{"formula": "B1 sodium iodide (NaI)", "experimental value": "linear thermal expansion coefficient = 45.1 10⁻⁶/K (283 K), Grüneisen parameter = 1.71 (NaCl structure, from thermal data), heat capacity = 52.4 J/(mol K) (273 K), standard entropy = 98.53 J/(mol K) (298 K)", "xc": "PBE", "mean linear thermal expansion coefficient at 300 K [10⁻⁶/K]": 46.47, "mean Grüneisen parameter at 300 K": 1.807, "heat capacity at constant pressure at 300 K [J/(mol K)]": 52.82, "entropy at 298.15 K [J/(mol K)]": 101.18}
{"formula": "zinc-blende BeS", "sg": "F-43m", "experimental value": "heat capacity = 34 J/(mol K) (298 K), standard entropy = 34 J/(mol K) (298 K)", "xc": "PBEsol", "mean linear thermal expansion coefficient at 300 K [10⁻⁶/K]": 5.804, "mean Grüneisen parameter at 300 K": 0.799, "heat capacity at constant pressure at 300 K [J/(mol K)]": 36.16, "entropy at 298.15 K [J/(mol K)]": 30.14}
{"formula": "RuAl2", "sg": "I4/mmm", "experimental value": "RuAl2 (orthorhombic TiSi2 type, Fddd): heat capacity = 62.01 J/(mol K) (ceramic, 300 K, laser flash)", "xc": "PET-OMAD-S (machine-learned potential)", "mean linear thermal expansion coefficient at 300 K [10⁻⁶/K]": 8.945, "mean Grüneisen parameter at 300 K": 1.695, "heat capacity at constant pressure at 300 K [J/(mol K)]": 65.91, "entropy at 298.15 K [J/(mol K)]": 67.86}
{"formula": "cubic scandium mononitride (ScN)", "case": "at 6 GPa", "experimental value": "ScN (Fm-3m) at ambient pressure: heat capacity = 37.1 J/(mol K) (298.15 K), standard entropy = 7.1 cal/(mol K) (298 K); ScN (face-centred cubic, Fm-3m) at ambient pressure: linear thermal expansion coefficient = 8.4 10⁻⁶/K (293 to 1343 K)", "xc": "PBEsol", "mean linear thermal expansion coefficient at 300 K [10⁻⁶/K]": 6.473, "mean Grüneisen parameter at 300 K": 1.645, "heat capacity at constant pressure at 300 K [J/(mol K)]": 37.26, "entropy at 298.15 K [J/(mol K)]": 28.22}
{"formula": "BaGaSiH", "sg": "Cm", "xc": "PBEsol", "mean linear thermal expansion coefficient at 300 K [10⁻⁶/K]": 12.29, "mean Grüneisen parameter at 300 K": 1.179, "heat capacity at constant pressure at 300 K [J/(mol K)]": 76.36, "entropy at 298.15 K [J/(mol K)]": 107.04}
{"formula": "quicklime (CaO)", "experimental value": "linear thermal expansion coefficient = 13 10⁻⁶/K (mean value up to 1200 C), Grüneisen parameter = 1.35 (300 K), heat capacity = 42.8 J/(mol K), standard entropy = 9.5 cal/(mol K) (cubic)", "xc": "PBEsol", "mean linear thermal expansion coefficient at 300 K [10⁻⁶/K]": 11.82, "mean Grüneisen parameter at 300 K": 1.599, "heat capacity at constant pressure at 300 K [J/(mol K)]": 42.88, "entropy at 298.15 K [J/(mol K)]": 40.22}
{"formula": "B1 lanthanum phosphide (LaP)", "experimental value": "heat capacity = 44.36 J/(mol K) (single crystal, 300 K, relaxation calorimetry)", "xc": "PET-OMAD-S (machine-learned potential)", "mean linear thermal expansion coefficient at 300 K [10⁻⁶/K]": 16.45, "mean Grüneisen parameter at 300 K": 2.294, "heat capacity at constant pressure at 300 K [J/(mol K)]": 49.54, "entropy at 298.15 K [J/(mol K)]": 76.96}
{"formula": "ordered AlSb0.25As0.75", "sg": "P-43m", "xc": "PET-OMAD-S (machine-learned potential)", "mean linear thermal expansion coefficient at 300 K [10⁻⁶/K]": 3.503, "mean Grüneisen parameter at 300 K": 0.428, "heat capacity at constant pressure at 300 K [J/(mol K)]": 44.74, "entropy at 298.15 K [J/(mol K)]": 58.86}
{"formula": "B1 hafnium monocarbide (HfC)", "experimental value": "linear thermal expansion coefficient = 6.6 10⁻⁶/K (fcc), heat capacity = 34.4 J/(mol K) (298.15 K), standard entropy = 41.173 J/(mol K) (298 K)", "xc": "PET-OMAD-S (machine-learned potential)", "mean linear thermal expansion coefficient at 300 K [10⁻⁶/K]": 6.545, "mean Grüneisen parameter at 300 K": 1.716, "heat capacity at constant pressure at 300 K [J/(mol K)]": 38.74, "entropy at 298.15 K [J/(mol K)]": 41.92}
{"formula": "nitratine (sodium nitrate) (NaNO3)", "sg": "R-3c", "experimental value": "heat capacity = 92.88 J/(mol K) (298 K), standard entropy = 116.3 J/(mol K) (II)", "xc": "PBEsol", "mean linear thermal expansion coefficient at 300 K [10⁻⁶/K]": 38.30, "mean Grüneisen parameter at 300 K": 1.391, "heat capacity at constant pressure at 300 K [J/(mol K)]": 87.10, "entropy at 298.15 K [J/(mol K)]": 112.70}
{"formula": "ordered Hf0.5Ti0.5N", "sg": "P4/mmm", "xc": "PBEsol", "mean linear thermal expansion coefficient at 300 K [10⁻⁶/K]": 6.480, "mean Grüneisen parameter at 300 K": 1.829, "heat capacity at constant pressure at 300 K [J/(mol K)]": 39.32, "entropy at 298.15 K [J/(mol K)]": 38.10}
{"formula": "ZrTa2B6", "sg": "R-3m", "xc": "PBEsol", "mean linear thermal expansion coefficient at 300 K [10⁻⁶/K]": 5.326, "mean Grüneisen parameter at 300 K": 1.631, "heat capacity at constant pressure at 300 K [J/(mol K)]": 147.87, "entropy at 298.15 K [J/(mol K)]": 125.73}